DFT results

When LaCeGeCl2 (space group #156) is calculated with r2SCAN+rVV10, the calculated band gap is 0.32 eV.
We ran HSE06 on the hafnium telluride HfTe2 (space group #186) (+2% biaxial strain in the (0001) plane, other dimensions held) and found that its calculated band gap is 0.34 eV.
In the lab, MgCr2O4 (Fd-3m) shows a linear thermal expansion coefficient of 5.5 10⁻⁶/K (295 K, compiled room-temperature measurements). We ran r²SCAN on the magnesium chromium oxide MgCr2O4 (space group #227) and found that its degree of cancellation of the positive thermal expansivity contribution by negative-γ phonon modes at room temperature (r2SCAN meta-GGA) is 4 % and its r2SCAN full-QHA average linear CTE at room temperature is 4.7 ×10⁻⁶ K⁻¹.
When intermetallic ZrCrCo (space group #38) is calculated with r²SCAN, the mean Zr Bader volume is 14.9 Å³, the mean Cr Bader volume is 14.9 Å³ and the mean Co Bader volume is 15.8 Å³.
We ran r2SCAN+rVV10 on C19H12O2S2 (space group #15) and found that its minimum C–H interatomic distance is 1.08 Å, its minimum C–O interatomic distance is 1.24 Å, its distance between nearest carbon atoms is 1.36 Å and its minimum C–S interatomic distance is 1.70 Å.
We ran diffusion Monte Carlo on cohesion (with LDA's fixed nodes) on the sodium magnesium hydride NaMgH3 (space group #62) and found that its E_coh (DMC) is 2.25 eV/atom.
We ran EAM (force field) on intermetallic Co4Ni2Pt3Cu (space group #8) and found that its shear sound speed (polycrystalline) is 1.971 km s⁻¹ and its Debye characteristic temperature from elastic data is 289.9 K.
When TiRe(100) [Pm-3m]/tantalum phosphide (001) [I4_1md] is calculated with r2SCAN+rVV10, the closest atomic contact across the interface is 2.48 Å and the work function of TiRe minus that of TaP is 0.220 eV.
We ran r2SCAN+rVV10 shifted to the HSE06 gap on C10H17NO3S (space group P-1) and found that its n∞ is 1.69, its ε∞ is 2.85, its index of refraction at 589 nm is 1.72, its birefringence in the long-wavelength limit is 0.193, its double refraction for 589 nm light is 0.221 and its constringence is 33.
When ScZn on AlN(10-10) is calculated with r2SCAN with HSE06 band edges (remark: this method failed its lab check), the n-type SBH is 2.42 eV and the p-type SBH is 3.19 eV.
We ran r2SCAN+rVV10 on Ca5PoSe4 (space group #87) and found that its minimum Ca–Se interatomic distance is 2.90 Å and its minimum Ca–Po interatomic distance is 3.03 Å.
When SrCrP2O7 (space group #14) is calculated with r2SCAN+U, the modulus of elasticity in shear is 37.3 GPa, the elastic modulus (E) is 94.6 GPa, the Poisson ratio (ν) is 0.27, the ρ is 3.68 g/cm3, the bulk modulus is 66.7 GPa and the universal anisotropy factor AU is 0.85.
We ran r2SCAN+U on the potassium copper platinum oxide K2CuPt2O6 (space group #12) and found that its electron occupation of the 2p subshell per oxygen atom is 5.0 and its barycentre of the filled part of the O 2p band referenced to the valence band edge Ev is -3.51 eV.
We ran r²SCAN on intermetallic LaTi2Ga4 (space group #139) and found that its D(EF) is 0.57 per eV per atom.
We ran r²SCAN on intermetallic CoIr (space group #59) and found that its minimum Co–Ir interatomic distance is 2.60 Å.
When the barium arsenide Ba3As2 (space group #164) is calculated with r²SCAN, the heat of formation is -1.32 eV/atom.
We ran r²SCAN on intermetallic SrLaSn6 (space group #123) and found that its Re(ε) at 633 nm is -25 and its imaginary dielectric function ε2(633 nm) is 20.
We ran r²SCAN on the lithium scandium tin germanide Li3Sc3SnGe2 (space group #189) and found that its EFG asymmetry parameter η at the Sn site is 0.00, its EFG tensor eigenvalue Vzz for Ge is -1.26 ×10²¹ V/m², its EFG asymmetry parameter η at the Ge site is 0.00, its size of the Ge NMR quadrupolar coupling CQ is 5.97 MHz and its frequency of the uppermost Ge NQR line is 0.995 MHz.
When LiMn(PO4)2 (space group #2) is calculated with r2SCAN+U, the CBM effective mass is 3.60 mₑ.
We ran r²SCAN on Y2Zr2O5Se2 (space group #139) and found that its CBM effective mass is 0.81 mₑ.
When the yttrium vanadium boride YVB4 (space group #191) is calculated with MS-B86bl, the mean atomic volume is 9.7 A^3/atom.
We ran r²SCAN on the iron vanadium selenide Fe3VSe4 (space group #81) and found that its electron density-of-states effective mass is 2.2 mₑ, its conduction band effective density of states Nc at room temperature is 8.2e+19 per cm³, its separation between the lowest conduction band and the next one of the same spin is 0.23 eV, its effective hole mass is 4.3 mₑ, its valence band DOS mass is 7.8 mₑ and its effective density of states in the valence band at room temperature is 5.4e+20 per cm³.
We ran r²SCAN on SrMn2AsN2 (space group #2) and found that its minimum Mn–N interatomic distance is 1.75 Å, its minimum Mn–As interatomic distance is 2.42 Å and its minimum Sr–N interatomic distance is 2.57 Å.
When Sr3AgFe2O8 (space group Pmm2) is calculated with r2SCAN+U, the total magnetic moment per atom is 0.00 μB/atom.
When Y3Mg3PtCuZn (space group P-6) is calculated with r²SCAN, the size of the Zn NMR quadrupolar coupling CQ is 6.72 MHz and the frequency of the uppermost Zn NQR line is 2.02 MHz.
When intermetallic HfZrAg (space group #107) is calculated with r²SCAN, the calculated band gap including spin-orbit coupling is 0.00 eV.
When W2(PO4)3 (space group #148) is calculated with r2SCAN+U, the θCW is 8.9 K.
We ran r2SCAN+rVV10 on C20H28Cl2CoN8O12 (space group P-1) and found that its EFG tensor eigenvalue Vzz for Co is -13.4 ×10²¹ V/m², its EFG asymmetry parameter η at the Co site is 0.74, its size of the Co NMR quadrupolar coupling CQ is 136 MHz, its frequency of the uppermost Co NQR line is 27.4 MHz, its EFG tensor eigenvalue Vzz for Cl is 0.65 ×10²¹ V/m² and its EFG asymmetry parameter η at the Cl site is 0.84.
We ran r2SCANh on SiTeS (space group #12) and found that its total magnetic moment per atom is 0.00 μB/atom.
We ran HSE06 on Rb2WCl2F4 (space group #12) and found that its magnitude of the largest W magnetic moment within atomic spheres is 0.89 Bohr magnetons.
We ran r2SCAN+rVV10 on orthorhombic PdSe2 (space group #61) and found that its C11 is 149 GPa, its C12 is 30.3 GPa, its C13 is 33.3 GPa, its C22 is 189 GPa, its C23 is 24.5 GPa and its C33 is 31.1 GPa.
We ran r2SCAN+rVV10 on K3WO(SH)S3 (space group Pmn21) and found that its modulus of elasticity in shear is 12.4 GPa, its elastic modulus (E) is 31.1 GPa, its Poisson ratio (ν) is 0.26, its ρ is 3.06 g/cm3, its bulk modulus is 21.6 GPa and its universal anisotropy factor AU is 0.05.